crystal & space group & system & measured & functional & remark & ΔHf [eV atom⁻¹] \\
\hline
As1 Rh1 Th1 & P-43m, #215 & - & - & SevenNet-l3i5 (machine-learned potential) & - & -0.56 \\
Ca5 F1 O12 P3 & P63/m, #176 & - & formation enthalpy -13744 kJ/mol for Ca10(PO4)6F2 (fluoroapatite, single crystal, 298 K) & r²SCAN+rVV10 & - & -3.31 \\
Ba1 P2 Si1 & I-42d, #122 & - & - & r²SCAN+rVV10 & - & -0.86 \\
Zr3Cu4Ga2 & P-62m & - & - & HSE06 & - & -0.39 \\
alpha-Rh2As & - & - & - & r2SCAN & - & -0.53 \\
N1 Ta1 Ti1 & P31m, #157 & - & - & MACE-MPA-0 (machine-learned potential) & - & -1.14 \\
Cl6 W1 & R-3, #148 & - & formation enthalpy -602.5 kJ/mol (298 K) & revPBE+D3 & - & -0.99 \\
Cr1 Na1 O4 Sr1 & P21/m, #11 & - & - & r²SCAN+U & - & -2.37 \\
Pt5 Rh2 Ti1 & Pbam, #55 & - & - & r2SCAN & - & -0.47 \\
Mn1 Sn1 Te4 Tl2 & I-42m, #121 & - & - & r²SCAN+rVV10 & - & -0.39 \\
Hf3 Se4 Ta1 Te4 & Cm, #8 & nanosheet, 1 monolayer & - & MACE-MPA-0 (machine-learned potential) & doubtful: it includes the strain energy of another functional's geometry & -0.96 \\
C2 Ga3 Mn6 N1 & C2/m, #12 & - & - & r2SCAN & - & -0.21 \\
Co1 Rh1 Zr4 & P4/nmm, #129 & SL with (m, n) = (2, 2) & - & MACE-MPA-0 (machine-learned potential) & - & -0.38 \\
Br6 Cr1 Mg1 & R-3, #148 & - & - & HSE06 & - & -0.99 \\
RbLi2P & Pmmn & - & - & r²SCAN+rVV10 & - & -0.65 \\
ScTaIr2 & Pm & - & - & PBEsol & - & -0.71 \\
Sr6IrPd & C2/m & - & - & r²SCAN+rVV10 & - & -0.23 \\
Cu1 F6 Rb2 Zn1 & Pmmm, #47 & - & - & r²SCAN+U & - & -2.59 \\
Ba7Rh3 & P63mc & - & - & r2SCAN & - & -0.17 \\
Ga1 Zr2 & I4/mcm, #140 & - & formation enthalpy -160 kJ/mol (by direct synthesis calorimetry) & vdW-DF-cx & - & -0.50 \\
Au3 La4 Ru1 & Pmm2, #25 & - & - & r²SCAN+SOC & - & -0.77 \\
Ba2 F1 N1 Pb2 Sr4 & Cmmm, #65 & - & - & r²SCAN+rVV10 & - & -1.29 \\
Al2 Ba2 La8 O3 Sb2 & P4/mmm, #123 & - & - & r²SCAN+rVV10 & - & -1.62 \\
B8 F1 N1 Sc6 & P3m1, #156 & - & - & r2SCAN & - & -1.27 \\
O6 Te1 Ti1 Zn1 & P312, #149 & - & - & PBEsol & - & -1.77 \\
Cu2 Li1 Sc3 & P4/mmm, #123 & - & - & r2SCAN & - & -0.13 \\
As3 Ni2 Zr2 & C2/m, #12 & - & - & r2SCAN & - & -0.88 \\
Mg1 Ni1 Pd1 Sc1 & F-43m, #216 & - & - & HSE06 & - & -0.65 \\
Al1 Co3 Y2 & R-3m, #166 & - & - & r2SCAN & - & -0.21 \\
Ni9 Sb2 Si1 & P4/mmm, #123 & - & - & r2SCAN & - & -0.19 \\
Pb5HgSeTe5 & P3m1 & - & - & vdW-DF2 & doubtful: it includes the strain energy of another functional's geometry & -0.33 \\
Bi1 K1 Li1 Rb1 & P21/m, #11 & - & - & HSE06 & - & -0.49 \\